According to DFT-r2SCAN, hexagonal Si₃(BO₃)N₃ [P6₃/m, no. 176] has a calculated min. direct gap of 5.83 eV.
According to DFT-r2SCAN, hexagonal RaGe₃ [P6₃/mmc, no. 194] has a V/N of 27.7 Å³/atom.
According to LDA (VWN), Cd2C [Fm-3m] has a near-Fermi-level density of states (DOS, window half-width ≈ 0.2 eV) of 0.131 states/eV per atom.
According to DFT-r2SCAN, tetragonal ScMgRhPt [P4₂/mmc, no. 131] has an E_form of -1.01 eV atom⁻¹.
According to DFT-r2SCAN, LiSr2PdH5 [Pmmm] has an intrinsic resistivity at 300 K of 53.8 uOhm cm.
According to DFT-PBEsol, α-elemental magnesium (+1.5% biaxial strain in the (10-10) plane) (remark: doubtful; without LO-TO splitting) has a highest phonon wavenumber at q = 0 (without LO–TO splitting) of 242 cm^-1. In the lab, unstrained Mg (hcp, P63/mmc) shows a highest zone-centre phonon of 7.23 THz (290 K, Γ3+ mode, from force-constant fit to measured phonon data).
At the WC level, TiP-type zirconium monoarsenide (-1% biaxial strain in the (0001) plane) shows a near-Fermi-level density of states (DOS, window half-width ≈ 0.2 eV) of 0.294 states/eV per atom, a strain energy per atom of 2.267 meV/atom and a mean in-plane stress σ∥ (positive = tensile) of -1.837 GPa.
According to r2SCAN fit to orders, tetragonal BaVHO₂ [P4/mmm, no. 123] has a magnon bandwidth from energy mapping of 173 meV, a Weiss temperature θ from a fit to spin-configuration energies of -470 K and a magnon velocity from energy mapping of 65.2 km s⁻¹.
At the DFT-PBEsol level, cubic yttrium monotelluride [Pm3̄m, no. 221] shows a net magnetic moment μ of 0.20 Bohr magnetons per atom.
According to DFT-PBEsol, orthorhombic titanium monohydride [Cccm, no. 66] has a calculated band gap Eg of 0.00 eV.
At the r2SCAN+rVV10 level, monoclinic ZnIn₂ZrS₄ [P2/m, no. 10] shows a net magnetic moment μ of 0.00 Bohr magnetons per atom.
According to r2SCAN, of the electrons alone, at long wavelengths, Li2GeO3 [Cc] has a refractive index of 1.694 and a birefringence Δn of 0.086. Experimentally, Li2GeO3 (orthorhombic, Cmc21) has a refractive index of 1.73 (at 589 nm, single value).
According to DFT-PBEsol, rhombohedral Li₃PdSi [R3m, no. 160] has a V/N of 13.7 Å³/atom.
According to DFT-PBE, orthorhombic PtNi₃Si₄ [Pmc2₁, no. 26] (+2% uniaxial strain along [100]) has a near-Fermi-level density of states (DOS, window half-width ≈ 0.4 eV) of 0.269 states/eV per atom and an applied uniaxial stress (σ > 0 for tension) of 1.943 GPa.
At the DFT-PBEsol level, a freestanding sheet of In₂Sb₂S₃Te₂Se (on the lattice of Bi2Sb2S3Te2Se) shows a reciprocal of the direction-averaged inverse hole effective mass of 0.284 mₑ.
According to DFT (LDA), a freestanding sheet of rhombohedral GeBi₂S₂Te₂ [R3m, no. 160] (1 layer) has a cleaving energy of 0.32 J/m^2.
At the PET-OMat-S (machine-learned potential) level, halite (common salt) (-1.6% uniaxial strain along [110]) shows a V/N of 22.9 Å³/atom. As measured, unstrained NaCl (Fm-3m) has a volume of 22.42 Å³/atom (295 K, diffraction).
According to DFT (LDA), tetragonal PdCd [P4/mmm, no. 123] has a near-Fermi-level density of states (DOS, window half-width ≈ 0.2 eV) of 0.236 states/eV per atom and a Fermi-surface average of vF of 10.84 10⁵ m/s.
At the a learned potential, on a structure that the potential relaxed and DFT didn't level, Mo2As3 [C2/m] shows a MLIP-relaxed volume (no DFT relaxation) of 17.91 Å³/atom, a formation energy from a machine-learning potential on its own relaxed structure without DFT relaxation of -0.152 eV atom⁻¹ and an energy relative to competing phases from a machine-learning potential, on a geometry optimized with the potential but not with DFT of 171 meV/atom.
According to DFT-r2SCAN, hexagonal VMo₂P₃ [P6̄m2, no. 187] has a V/N of 14.0 Å³/atom.
According to GW (G0W0 from PBE), LiZnN [F-43m] has a calculated minimum direct band gap of 1.293 eV. Experimentally, LiZnN (F-43m) has a band gap of 1.98 eV (photoacoustic spectroscopy).
At the r2SCAN+rVV10 level, CsRbCd2F6 [P4/mmm] shows a lowest zone-center optical phonon frequency of 60 cm^-1 and a highest zone-centre phonon wavenumber with the longitudinal-optical (LO) correction of 482 cm^-1.
According to G0W0 with the Wannier-Mott model (from r2SCAN), rhombohedral cesium trichlorostannate [R3m, no. 160] (remark: with the Wannier-Mott model standing in for that equation) has a calculated optical energy gap from BSE on top of G0W0 of 2.37 eV. In the lab, CsSnCl3 (phase not stated) shows a band gap of 2.8 eV.
According to optB88-vdW, a freestanding sheet of monoclinic Sb₄SeSTe₄ [Pm, no. 6] (2 layers) has a cleaving energy of 0.37 J/m^2.
At the r2SCAN+rVV10 level, the δ-tantalum(III) nitride (100) surface [Fm3̄m, no. 225] shows a specific surface energy of 1.54 J/m^2.
According to r2SCAN+rVV10, tetragonal KInS₂ [I4̄2d, no. 122] has an energy relative to competing phases of 37 meV/atom.
According to r2SCAN+U, orthorhombic NiIrF₇ [Imma, no. 74] has a calculated min. direct gap of 0.75 eV.
At the DFT-PBE level, B2 ScRu shows a V/N of 16.5 Å³/atom. In experiments on it, the volume is 16.43 Å³/atom (diffraction).
According to DFT-PBEsol, HfAlB4 [Pmmm] has a compression modulus of 233 GPa.
According to PBEsol with the coupling to phonons, cubic LiCd [Pm3̄m, no. 221] has an electronic heat capacity coefficient γel of 2.15 mJ/(mol K²).
At the DFT-r2SCAN level, tetragonal MnIr₂Al₄ [I4₁/amd, no. 141] shows a maximum on-site magnetic moment of 3.49 μ_B, a net magnetization of 0.00 T, an abs((N_↑ − N_↓)/(N_↑ + N_↓)) at EF of 0.0 % and an energy change from FM to the most stable non-FM ordering of -4 meV per magnetic atom.
According to r2SCAN+D4, monoclinic NbSe₂I₂ [C2/m, no. 12] has a ρ_calc of 5.43 g/cm3 and an energy relative to competing phases of -25 meV/atom.